Simulation summary

When tetragonal GaAg2BSe4(101) (No. 82) (top layer Ag, then Se, from the bulk band edges) is calculated with r2SCAN, the surface ionization energy is 5.35 eV. When trigonal ordered Mg0.5Zn0.5O(10-10) (No. 156) (top layer MgO, then ZnO, from the bulk band edges) is calculated with r2SCAN, the surface ionization energy is 5.20 eV. We ran r2SCAN on orthorhombic sodium ferrite(120) (No. 43) and found that its surface ionization energy is 4.14 eV. When rhombohedral ScKSe2(11-20) (No. 166) (3.9 Å thick) is calculated with PBEsol, the surface ionization energy is 5.21 eV. When the (10-14) surface of BiBO3 (R-3c) is calculated with r²SCAN+rVV10, the surface ionization energy is 5.85 eV. We ran HSE06 on orthorhombic HfCrAgS4(001) (No. 74) (top layer 2 S, then 2 Hf, from the bulk band edges) and found that its surface ionization energy is 6.18 eV. When the (11-20) surface of Sn6SiO8 (P63mc) (ending in 2 Sn over O, from the bulk band edges) is calculated with r2SCAN, the surface ionization energy is 5.49 eV. We ran r2SCAN on the (100) surface of spinel Sn3N4 (Fd-3m) (ending in half a plane of Sn over 2 N, from the bulk band edges) and found that its surface ionization energy is 5.84 eV. Experimentally, Sn3N4 (Fd-3m) has a surface ionisation energy of 5.9 eV (film). When triclinic CoSeO4·5H2O(011) (No. 2) (top layer O (out of OH2), then 2 H (out of OH2) and H, from the bulk band edges) is calculated with HSE06, the surface ionization energy is 7.26 eV. When orthorhombic CdCu2GeSe2S2(111) (No. 42) (top layer half a plane of Cd, then S, from the bulk band edges) is calculated with r2SCAN, the surface ionization energy is 5.29 eV. When orthorhombic PdBaS2(110) (No. 63) (top layer Ba, then S, from the bulk band edges) is calculated with r²SCAN+rVV10, the surface ionization energy is 3.46 eV. We ran r²SCAN+U on rhombohedral CrZnF6(01-12) (No. 148) (top layer F, then 2 F, from the bulk band edges) and found that its surface ionization energy is 9.02 eV.